Calculated properties

Compound & Symmetry & measured & Theory & Result \\
\hline
NaHg₃ & Pm-3m, #221 & - & r2SCAN & density 10.47 g/cm³; energy above competing phases 15 meV/atom; cohesive energy 0.82 eV/atom; states at Fermi level 0.29 per eV per atom \\
LuCoGa₅ & P4/mmm, #123 & - & PBEsol & density 8.57 g/cm³; states at Fermi level 0.27 per eV per atom \\
Heusler HfCu2Al & Fm-3m & a = 6.172 Å & PBEsol & density 9.571 g/cm³; mean distance to the nearest neighbour 2.656 Å; lattice constant a 6.134 Å; mean distance from the Hf site to its 8 nearest neighbours 2.656 Å \\
BaNiCuP₂ & I-4m2, #119 & - & r2SCAN & density 5.68 g/cm³; energy above competing phases 35 meV/atom; cohesive energy 4.21 eV/atom; states at Fermi level 0.61 per eV per atom \\
HgZnAsO₄ & P-1, #2 & - & r2SCAN & density 6.59 g/cm³; energy above competing phases 7 meV/atom; cohesive energy 3.56 eV/atom \\
K2MgH2F2 & I4/mmm & - & r²SCAN+rVV10 & density 2.21 g/cm³; energy above competing phases 9 meV/atom; cohesive energy 3.34 eV/atom \\
KSr₂NbS₅ & I4/mcm, #140 & - & r2SCAN & density 3.27 g/cm³ \\
cubic Laves phase LaAl₂ & Fd-3m, #227 & density 4.74 g/cm³ (X-ray density) & r2SCAN & density 4.78 g/cm³; energy above competing phases -62 meV/atom; cohesive energy 4.25 eV/atom; states at Fermi level 0.61 per eV per atom \\